DFT results

At the r²SCAN with HSE06 band edges level, Co incorporated on the Mg sublattice in MgO [Fm-3m] (in the growth that favours it most) shows a formation energy with the Fermi level at midgap of 0.28 eV.
According to HSE06, the (10-14) surface of CdS [R3m] (ending in Cd over S, from the bulk band edges) has a surface ionization energy of 6.9 eV. As measured, CdS (P63mc) has a surface ionisation energy of 7.21 eV.
According to r²SCAN, AcSbO$_4$ [P2$_1$/c] has a calculated direct band gap of 3.49 eV and a calculated SOC-corrected band gap of 3.41 eV.
According to MACE-MPA-0 (machine-learned potential), WO$_3$ [R-3c] has a cell volume per atom of 14 Å^3/atom. In experiments on WO3 (P21/c), the volume is 13.22 Å³/atom (diffraction).